DFT results

* orthorhombic AlGaAu3 (space group Pmmn, no. 59): r²SCAN d_NN(Au–Al) 2.56 Å, d_NN(Au–Ga) 2.65 Å
* trigonal Ni2BaF6 (space group P-31m, no. 162), temperature: 300: Boltzmann equation in the hybrid HSE06 mean ratio of phonon linewidth to phonon frequency at 300 K from the Boltzmann equation with HSE06 force constants 2.77 %, ratio of coherences' conductivity κ_C to total lattice thermal conductivity at 300 K (Boltzmann equation, HSE06) 7.30 %
* Ca2MgPtO6 (space group P21/c), at 600 K: r²SCAN ω at 50% κ_ph accumulation 73 1/cm, ω at 90% κ_ph accumulation 177 1/cm
* orthorhombic Ru4VTa3 (space group Pmmm, no. 47): r²SCAN calculated density 13.5 g/cm3
* orthorhombic TaZr2C3 (space group Immm, no. 71): r²SCAN calculated density 8.97 g/cm3, E_hull (compound itself excluded from the hull) 10 meV/atom, cohesive energy per atom 7.96 eV per atom, DOS(E_F) 0.22 per eV per atom
* rhombohedral KBO2 (space group R-3c, no. 167): r²SCAN E_coh 5.65 eV per atom
* RbFeS2 (space group Immm): DSH theoretical largest energy gap near the Fermi level 3.669 eV, theoretical E_LUMO − E_HOMO 3.669 eV, largest single-site spin moment (m_max) 4.102 Bohr magnetons; vs observed: RbFeS2 (C2/c): ordered moment 1.83 μB (for Fe, ordered moment quoted from Bronger and co-workers)
* CaMnF4 (space group P4/nbm): r2SCAN+U electron mass m* in the basal (ab) plane 0.55 m_e, electron effective mass along c 0.56 m_e